Simulation summary

| Compound | Symmetry | System | Functional | Remark | Result | experiment |
|---|---|---|---|---|---|---|
| rubidium potassium vanadium oxide Rb₂K₂V₂O₇ | No. 12 | - | r2SCAN shifted to the HSE06 gap | - | optical absorption edge at 1 μm⁻¹ (direct transitions only) 5.18 eV; theoretical E_onset − E_g 0.09 eV; optical absorption edge at 10 μm⁻¹ (direct transitions only) 5.30 eV; linear absorption coefficient (direct transitions, 589 nm) 0.00 per μm; ideal PCE at 0.5 μm absorber thickness (direct transitions only) 0.0 % | - |
| AgCuZnAl | P4mm | - | GGA-PBEsol | - | D(E) averaged from about 0.2 eV below to about 0.2 eV above E_F 0.184 states/eV per atom; Fermi-surface average of v_F 11.34 10⁵ m/s; arithmetic mean of the Voigt and Reuss shear moduli 37.49 GPa; Young's modulus E in the Hill approximation 102.1 GPa; elastic stiffness coefficient c11 150.8 GPa; elastic stiffness coefficient c12 109.2 GPa | - |
| lead cadmium sulfide Pb₂CdS₃ | No. 62 | - | r2SCAN+rVV10 | - | ΔH_f -0.65 eV per atom | - |
| AgBF₄ (silver tetrafluoroborate) | No. 63 | - | r²SCAN | - | energy offset between the first and second valence bands 0.00 eV | - |
| Mo₂C (dimolybdenum carbide) | No. 162 | dilute Sr_Mo defect | r²SCAN | with a chemical potential of -0.02 eV for the replaced atom | heat of solution ΔH_sol from the pure element 3.56 eV | - |
| TaCoNiAl₅ intermetallic | No. 25 | - | GGA-PBEsol | - | theoretical energy band gap 0.00 eV | - |
| SnO2 | I-42d | - | HSE | - | V/N 23.3 Å³ per atom | SnO2 (P42/mnm): volume 11.92 Å³/atom (diffraction) |
| GaAs/Al0.125Ga0.875P0.75Sb0.25 on GaAs(001) | - | - | HSE06 with spin–orbit coupling | - | band offset VBM(first layer) − VBM(second layer) -0.026 eV; theoretical band gap of the first layer 1.304 eV; theoretical band gap of the second layer 1.495 eV | - |
| cesium potassium dysprosium chloride Cs₂KDyCl₆ | No. 225 | - | HSE | 4f levels left out | theoretical min. direct gap 6.62 eV | - |
| BaAg6Zn2 | P4/mmm | - | r²SCAN | - | free-carrier plasma frequency 5.46 eV; RMS Fermi velocity 7.70 ×10⁵ m/s; ρ·λ 13.9 ×10⁻¹⁶ Ω m²; minimum plasma frequency 5.36 eV; highest plasma frequency ω_p in any direction 5.66 eV; figure of merit ρλ along the optimal transport axis 13.1 ×10⁻¹⁶ Ω m² | - |
| orthorhombic cobalt diantimonide | - | electrons | HSE06 with spin–orbit coupling | - | maximum PF/τ at 300 K 0.016 ×10¹⁰ W/(m K² s); maximum PF/τ at 600 K 0.20 ×10¹⁰ W/(m K² s); maximum PF/τ at 900 K 0.88 ×10¹⁰ W/(m K² s) | - |
| Sc₄MgCuGa₂ intermetallic | No. 166 | - | r²SCAN | - | reflectivity at 450 nm 52 %; reflectivity at 550 nm 52 %; reflectivity at 633 nm 54 %; reflectivity at 650 nm 54 % | - |
| scandium copper silicide Sc₃CuSi₃ | No. 12 | - | r²SCAN | - | interband contribution to ε_2 at 0.5 eV 75; interband contribution to ε_2 at 0.75 eV 49; interband contribution to ε_2 at 1 eV 23; interband contribution to ε_2 at 1.25 eV 18; interband contribution to ε_2 at 1.5 eV 14; interband contribution to ε_2 at 2 eV 18 | - |
| BaPd3O4 | Pm-3n | - | r²SCAN | - | principal component of the electric field gradient at the barium site 0.00 ×10²¹ V/m²; principal component of the electric field gradient at the oxygen site -16.5 ×10²¹ V/m²; η of the EFG at O 0.00; absolute value of the nuclear quadrupole coupling constant of oxygen 10.2 MHz; highest nuclear quadrupole resonance frequency of oxygen 3.06 MHz | - |
| Rb3K2NaBr6 | C2/m | - | r2SCAN+rVV10 shifted to the HSE06 gap | - | optical absorption edge at 1 μm⁻¹ (direct transitions only) 5.49 eV; theoretical E_onset − E_g 0.02 eV; optical absorption edge at 10 μm⁻¹ (direct transitions only) 6.26 eV; linear absorption coefficient (direct transitions, 589 nm) 0.00 per μm; ideal PCE at 0.5 μm absorber thickness (direct transitions only) 0.0 % | - |
| PdAu5 | C2/m | - | EAM (force field) | - | V/N 16.6 Å³ per atom | - |
| Co₅CuAg₆ intermetallic | No. 65 | - | PBEsol+DMFT | - | largest paramagnetic-state d-shell local moment at long times 1.704 μB; largest equal-time local magnetic moment of any d shell 1.881 μB | - |
| K₂HgCl₄·H₂O(0 0 1) slab | No. 55 | 2 H termination above 2 Cl, from the bulk band edges | HSE | - | E_vac − E_CBM 3.48 eV | - |
| lanthanum nickel osmium oxide La₂NiOsO₆ | No. 148 | - | r2SCAN+U | - | Ni magnetic moment 1.67 μB; Os magnetic moment -0.94 μB; O magnetic moment -0.04 μB | - |
| Cs₂MoBrCl₅ | No. 107 | - | r2SCAN+U+rVV10 | - | one-dimensional rms displacement of Cs atoms at 0 K 0.050 Å; one-dimensional rms displacement of Mo atoms at 0 K 0.043 Å; one-dimensional rms displacement of Br atoms at 0 K 0.051 Å; one-dimensional rms displacement of Cl atoms at 0 K 0.064 Å | - |
| YSc₃ intermetallic | No. 44 | - | r²SCAN | - | interband contribution to ε_2 at 0.5 eV 28; interband contribution to ε_2 at 0.75 eV 29; interband contribution to ε_2 at 1 eV 26; interband contribution to ε_2 at 1.25 eV 25; interband contribution to ε_2 at 1.5 eV 21; interband contribution to ε_2 at 2 eV 20 | - |
| yttrium bismuth magnesium oxide YBiMg₂O₆ | No. 146 | - | HSE | - | theoretical min. direct gap 3.51 eV; theoretical band gap with SOC 3.43 eV; theoretical smallest direct gap including spin–orbit coupling (SOC) 3.53 eV | - |
| CuMgGe₂O₆ | No. 15 | - | r²SCAN | elastically unstable | second-order elastic constant C11 200 GPa; second-order elastic constant C12 74.6 GPa; second-order elastic constant C13 82.3 GPa; second-order elastic constant C22 167 GPa; second-order elastic constant C23 95.1 GPa; second-order elastic constant C33 257 GPa | - |
| In₃AlP₃As | No. 156 | -0.75% biaxial strain in the (0001) plane | HSE | - | theoretical minimum direct energy gap 1.403 eV; hole effective mass m_h* harmonically averaged over directions 0.233 m₀; elastic strain energy 1.366 meV per atom; half-trace of the in-plane stress tensor (compression negative) -1.166 GPa | - |
| Cs2Cu2Cl2IBr | Amm2 | - | AM05 | - | V/N 32.1 Å³ per atom | - |
| niobium silicide Nb₂Si | No. 189 | - | GGA-PBEsol | - | V/N 16.1 Å³ per atom | - |
| Cr₄SiSe₈ | No. 216 | - | r2SCAN and PBEsol+U | signs depend on the cell's orientation | piezoelectric matrix element e14 (stress-charge form) -0.13 C/m² | - |
| ruthenium iridium oxide RuIrO₄ | No. 109 | - | r²SCAN | - | real part of the dielectric function at 633 nm -1.9; absorptive part ε_2 of the complex permittivity for 633 nm light 6.7 | - |
| sodium ruthenium oxide NaRuO₃ | No. 167 | - | PBEsol+DMFT | not the ground state | largest paramagnetic-state d-shell local moment at long times 1.099 μB; largest equal-time local magnetic moment of any d shell 1.947 μB; mass enhancement factor 2.302 | - |
| ruthenium antimonide RuSb | No. 62 | - | vdW-DF2 | - | D(E) averaged from about 0.2 eV below to about 0.2 eV above E_F 0.989 states/eV per atom | - |
| sodium lanthanum cerium sulfide Na₃La₂CeS₆ | No. 12 | - | r2SCAN+rVV10 shifted to the HSE06 gap | - | refractive index at 589 nm normal to the ab plane 2.05; refractive index n_a at 589 nm 2.17; n_b(589 nm) 2.17 | - |
| K2LaPrS4 | P2/m | - | r2SCAN+rVV10 | 4f levels left out | distance to the convex hull 0.0 meV per atom; mass per unit volume 3.57 g cm⁻³ | - |